GaVO4 [I-4, tetragonal]; HSE06; atomic volume 20.8 Å3/atom
Rb2VCl6 [Immm, orthorhombic]; r2SCAN+U+rVV10; atomic volume 26.1 Å3/atom
MnGa2AlSe6 [C2/c]; r2SCAN; atomic volume 22.6 Å3/atom
Sr2TeSe2 [I4/mmm, tetragonal], P = 2 GPa; r2SCAN; atomic volume 29.6 Å3/atom
Mg6TiO8 [Fm-3m, cubic]; HSE06; atomic volume 10.0 Å3/atom
Sc4AgAu3 [R-3m, rhombohedral]; r2SCAN; atomic volume 19.5 Å3/atom
HgGa2Te2S2 [C2, monoclinic]; r2SCAN+rVV10; atomic volume 27.2 Å3/atom
Sr5CaMg4 [P4/mmm, tetragonal]; r2SCAN; atomic volume 39.5 Å3/atom
GaGeI3 [Cmcm, orthorhombic]; r2SCAN+rVV10; atomic volume 33.6 Å3/atom
NaPaBr4 [C2/m]; r2SCAN+rVV10; atomic volume 31.7 Å3/atom
Nb5GeB2 [I4/mcm]; r2SCAN; atomic volume 14.4 Å3/atom
2H-TaSe2; r2SCAN+D3(BJ); atomic volume 22.3 Å3/atom [expt.: volume 21.58 Å³/atom (diffraction)]
Ga4AlP3As2 [R3m, rhombohedral], biaxially strained by -3% in the (10-10) plane; MACE-MPA-0+D3(BJ) (machine-learned potential); atomic volume 20.5 Å3/atom
LiSnBr3 [P21/m]; r2SCAN+D3(BJ)-ATM; atomic volume 30.9 Å3/atom
Te [P63mc]; r2SCAN+rVV10; atomic volume 33.6 Å3/atom [expt.: Te (P3221): volume 33.77 Å³/atom (diffraction)]
chalcopyrite MgGeSb2, P = 1.5 GPa; r2SCAN; atomic volume 30.5 Å3/atom